Simulation summary

Formula  Symmetry  Case  Method  Estimated Ce³⁺ 5d–4f photoluminescence (PL) energy [eV]
KGd3O2NI3  #12  site: Gd3  an estimate of Ce³⁺'s light (PBEsol ΔSCF and a learned potential's force constants, scaled to measurement)  2.31
LaLuO3  Pnma  site: Lu  an estimate of Ce³⁺'s light (r2SCAN+U ΔSCF and a learned potential's force constants, scaled to measurement)  2.12